First-principles data

InYF6 (Fm-3m) was studied in HSE, where its calculated direct band gap equals 8.246 eV.
Al3Ni2Y (Cmcm) was studied in r²SCAN, where its wavelength of the reflectance dip equals 550 nm and its minimum reflectance of the dip equals 45 %.
UCs2Br2Cl4 (I4/mmm) was studied in r2SCAN+U, where its formation energy per atom equals -2.16 eV per atom.
Within r2SCAN+rVV10, CaYbInS4 (Pnma) is found to have a 5d-projected electron count per Yb site in the occupied bands of 1.9, a 4f-projected electron count per Yb site in the occupied bands of 13.2, a DOS-weighted average of E − E_VBM over occupied Yb 4f states of -1.58 eV, a 5s-projected electron count per In site in the occupied bands of 0.9, a DOS-weighted average of E − E_VBM over occupied In 5s states of -5.98 eV and a 5p-projected electron count per In site in the occupied bands of 1.5.
Within GGA-PBEsol, a (110) slab of Au2Ba (I4_1/amd) (7.8 Å thick) (remark: doubtful: the k-mesh, or the interpolation on it, may be too coarse) is found to have a density of states within about 0.2 eV of the Fermi energy of 0.327 states/eV per atom.
Within r²SCAN, Au4NiSc5 (P4/mmm) is found to have a shear modulus of 40.7 GPa, a Young's modulus E of 109 GPa, a Poisson's ratio ν of 0.34, a crystallographic density D_x of 9.55 g/cm^3, a bulk modulus of 116 GPa and an A^U of 0.24.
Within r²SCAN, Cr5ZrP3 (P2_1/m) is found to have a cell volume per atom of 13.3 Å^3/atom. Measurements on it find a volume of 13.13 Å³/atom (293 K, diffraction).
Within r²SCAN, Ir2CaO5 (Cmcm) is found to have a maximum local magnetic moment of 0.37 μ_B, a spontaneous magnetization of 0.00 T and an energy advantage of parallel spin alignment over the best alternative arrangement of -22 meV per magnetic atom.
Within r2SCAN+U, WKRb2F6 (Fm-3m) is found to have a θ_CW of -1.1 K.
Ag6Y5La (Cmmm) was studied in r²SCAN, where its density of electronic states at ε_F equals 0.62 per eV per atom.
Within r²SCAN, ZnIr2Cr (P4/mmm) is found to have an incompressibility of 234 GPa.
BaZn2GeGa (I4mm) was studied in GGA-PBEsol, where its incompressibility equals 59 GPa.
PbZrO3 (Amm2) was studied in r²SCAN, where its crystallographic density D_x equals 7.84 g/cm^3, its formation energy ΔE_cp relative to the most competing phases equals 38 meV/atom and its cohesive energy (E_coh) equals 6.09 eV per atom. Experimentally, PbZrO3 (Pbam) has a density of 8.3 g/cm³.
Within r2SCAN+rVV10, Sn2TeS6 (P-31m) is found to have a band gap pressure coefficient of -165 meV/GPa, a calculated derivative of the band gap with respect to ln V of 4.04 eV, a calculated volume deformation potential of the minimum direct band gap of 2.68 eV and a bulk modulus of 24.5 GPa.
SnNiCa (Pnma) was studied in r²SCAN, where its intensity reflection coefficient at 450 nm equals 48 %, its intensity reflection coefficient at 550 nm equals 45 %, its intensity reflection coefficient at 633 nm equals 40 % and its intensity reflection coefficient at 650 nm equals 41 %.
PaCuBaS4 (P2_1/m) was studied in r²SCAN, where its average Bader volume of Ba equals 26.8 Å^3, its average Bader volume of Cu equals 12.1 Å^3, its average Bader volume of Pa equals 18.9 Å^3 and its average Bader volume of S equals 26.2 Å^3.
Ni26La8Br3 (P2/m) was studied in r²SCAN, where its incompressibility equals 66 GPa.
Within r²SCAN, NbO2 (niobium dioxide) (P2_1/c) is found to have a wavenumber of the highest-lying longitudinal polar phonon of 745 cm-1.
K6Co2O7 (P21/c) was studied in r2SCAN+U, where its hole effective mass at 12° from the c axis equals 10 m_0 and its m_h* (12° from a*) equals 25 m_0.
Th3Ba2N4 (P-3m1) was studied in r²SCAN, where its plasma energy (minimum over polarisation directions) equals 2.51 eV, its plasma frequency anisotropy ω_p,mid/ω_p,max along the principal axes equals 1, its α_sol (flat surface) equals 48 %, its visible light transmittance of a film 10 nm thick equals 77 %, its plasmonic figure of merit −ε′/ε″ at 633 nm equals 0.39 and its reflectance at 633 nm equals 42 %.
Pb2SiS4 (lead thiosilicate) (P2_1/c) was studied in r²SCAN, where its incompressibility equals 19 GPa.
Within r2SCAN+rVV10, Sc6NiBr10 (P-1) is found to have an incompressibility of 30 GPa.
LiZn4As3 (R-3m) was studied in r2SCAN + SOC, where its spin-orbit split-off energy equals 0.27 eV, its valence-band spin splitting equals 0.00 meV, its valence-band spin-splitting constant equals 0.00 eV Å, its spin-splitting energy ΔE (CB) equals 0.00 meV and its spin-splitting parameter α of the conduction band equals 0.00 eV Å.
Ga2NiCoY (I-4m2) was studied in r²SCAN, where its worst-axis ρ_0λ equals 14.6 ×10⁻¹⁶ Ω m².
Au2Ag6Pd (C2/m) was studied in r²SCAN, where its optical absorption per unit volume of a small spherical particle in water between 400 and 700 nm equals 35 μm²/μm³ and its optical absorption per unit volume of a small spherical particle in water between 700 and 1350 nm equals 1.9 μm²/μm³.
Al2GaP3 (Cc) was studied in r²SCAN, where its average Bader volume of Ga equals 14.8 Å^3, its average Bader volume of Al equals 6.3 Å^3 and its average Bader volume of P equals 31.8 Å^3.
TiTaRuAl3 (Amm2) was studied in GGA-PBEsol, where its cell volume per atom equals 15.1 Å^3/atom.
Valence-band holes in GaAgSiO4 (I-4) was studied in HSE06 + SOC, where its thermoelectric power at 600 K and a carrier density of 1e+18 cm⁻³ equals 829 μV K⁻¹, its thermoelectric power at 600 K and a carrier density of 1e+19 cm⁻³ equals 631 μV K⁻¹, its thermoelectric power at 600 K and a carrier density of 1e+20 cm⁻³ equals 433 μV K⁻¹ and its thermoelectric power at 600 K and a carrier density of 1e+21 cm⁻³ equals 234 μV K⁻¹.
Within HSE, RbPu(CO3)2 (C2/c) is found to have a calculated direct gap E_g^dir of 3.63 eV.
Within r2SCAN+rVV10, GaSr2 (C2/m) is found to have an incompressibility of 20 GPa.
HfZr3O8 (P2/m) was studied in GGA-PBEsol, where its incompressibility equals 213 GPa.
Sr4AsPBr2 (P2/m) was studied in r2SCAN+rVV10, where its rms atomic displacement of strontium per Cartesian direction at 298 K equals 0.105 Å, its rms atomic displacement of arsenic per Cartesian direction at 298 K equals 0.101 Å, its rms atomic displacement of phosphorus per Cartesian direction at 298 K equals 0.102 Å and its rms atomic displacement of bromine per Cartesian direction at 298 K equals 0.134 Å.